Calculated properties

r²SCAN+rVV10 predicts that DyAl2PBr6 (space group #2) has a cell volume per atom of 30.7 Å3/atom. LDA predicts that YVO4 (space group #141) has a cell volume per atom of 12.8 Å3/atom. As measured, YVO4 (I41/amd) has a volume of 13.28 Å³/atom (diffraction). r2SCAN predicts that 2H delafossite CuAlO2 has a cell volume per atom of 9.9 Å3/atom. Experimentally, it has a volume of 9.99 Å³/atom (diffraction). r²SCAN+rVV10 gives C12H16Br2CuN4O4 (space group P21/c) a cell volume per atom of 10.4 Å3/atom. r2SCAN gives BaAgZnAs2 (space group #119) a cell volume per atom of 23.4 Å3/atom. r2SCAN predicts that MoNi4P (space group Pmma) has a cell volume per atom of 11.3 Å3/atom. r2SCAN predicts that Hf5Si3 (space group #193) has a cell volume per atom of 18.3 Å3/atom. SevenNet-l3i5 (machine-learned potential) predicts that RuIr5 (space group #65) (+3% (001) biaxial strain) has a cell volume per atom of 14.7 Å3/atom. r²SCAN+rVV10 predicts that C7H5N5O3 (space group #62) has a cell volume per atom of 10.2 Å3/atom. r2SCAN gives TiV2Pt9 (space group #123) a cell volume per atom of 14.9 Å3/atom. HSE12 predicts that La2NiIr (space group #8) has a cell volume per atom of 28.1 Å3/atom. r2SCAN gives CaHg2O3 (space group #5) a cell volume per atom of 17.0 Å3/atom. r²SCAN+rVV10 gives PtAuTe4 (space group #12) a cell volume per atom of 25.5 Å3/atom. r2SCAN predicts that PrSmAl2O6 (space group #155) has a cell volume per atom of 10.6 Å3/atom. r²SCAN+rVV10 gives Pd2HfTaSe6 (space group #2) a cell volume per atom of 22.6 Å3/atom. PBEsol gives NaRbBi2S4 (space group #5) a cell volume per atom of 28.0 Å3/atom.